Crystal; Symmetry; System; Method; Remark; Result; measured
melilite-type Be2Er2GeO7; -; -; r2SCAN; -; "highest longitudinal piezoelectric constant e 0.30 C/m2; highest longitudinal piezoelectric charge constant d 1.8 pC/N; maximum shear piezoelectric coefficient d 3.7 pC/N; abs(d_h) 0.0 pC/N; maximum longitudinal piezoelectric voltage coefficient 16.2 mV m/N; maximum thickness-mode electromechanical coupling coefficient k_t² 0.3 %"; -
GeSiS3; P2_1/c; Si_Ge defect, growth conditions giving the lowest defect formation energy; r²SCAN+rVV10 with HSE06 band edges; further charges may be stable; "E_form at the VBM (q = +2) 0.64 eV; E_form at the VBM (q = +1) 0.73 eV; E_form at the VBM (q = 0) 1.58 eV; E_form at the VBM (q = -2) 6.67 eV"; -
CaF2; Fm-3m; H_i-La_Ca pair; HSE06; La_Ca–H_i(+2) is lower with its parts further apart; "(2+/0) CTL above the VBM 4.91 eV; (2+/0) CTL below the CBM 4.54 eV"; -
Sn4CaSe6; -; slab cut parallel to the (100) plane, ≈9-Å-thick layer with the outermost Se substituted by S, indices in the ordered crystal's lattice basis; HSE06; -; computed electronic band gap 0.00 eV; -
(110) TiSb2 surface; I4/mcm; -; r2SCAN; -; surface energy σ 0.96 J m-2; -
Cs2Sb4O11; C2/m; -; HSE06; -; magnetic moment 0.00 μB per atom; -
NbO2; P2_1/c; electron transport; HSE06 with spin–orbit coupling; -; "Seebeck coefficient α for a doping density of 1e+18/cm³ at 300 K -675 μV K⁻¹; Seebeck coefficient α for a doping density of 1e+19/cm³ at 300 K -477 μV K⁻¹; Seebeck coefficient α for a doping density of 1e+20/cm³ at 300 K -278 μV K⁻¹; Seebeck coefficient α for a doping density of 1e+21/cm³ at 300 K -80 μV K⁻¹"; -
HfBaP2; I-42d; -; HSEsol; -; "computed smallest direct gap 1.92 eV; computed band gap including spin-orbit coupling 1.53 eV; ρ 5.41 g/cc; energy above the convex hull of competing phases 299 meV per atom"; -
CoTaSc2; Imm2; under biaxial strain of +2% in the (010) plane, other dimensions fixed; r2SCAN; -; "density of states within about 0.2 eV of the Fermi energy 0.725 states/eV per atom; average Fermi velocity 3.012 10⁵ m/s; E_strained − E_unstrained 11.30 meV per atom; average in-plane normal stress (+ tensile, − compressive) 4.754 GPa"; -
Li3P7; P212121; holes; HSE06 with spin–orbit coupling; -; "Seebeck coefficient α for a doping density of 1e+18/cm³ at 600 K 650 μV K⁻¹; Seebeck coefficient α for a doping density of 1e+19/cm³ at 600 K 452 μV K⁻¹; Seebeck coefficient α for a doping density of 1e+20/cm³ at 600 K 257 μV K⁻¹; Seebeck coefficient α for a doping density of 1e+21/cm³ at 600 K 84 μV K⁻¹"; -
In2MgCa2; P4/mbm; -; r2SCAN; -; volume per atom 29.3 Å3/atom; -
GeO2; I4/m; -; r²SCAN+U; -; volume per atom 11.3 Å3/atom; GeO2 (P42/mnm): volume 9.20 Å³/atom (diffraction)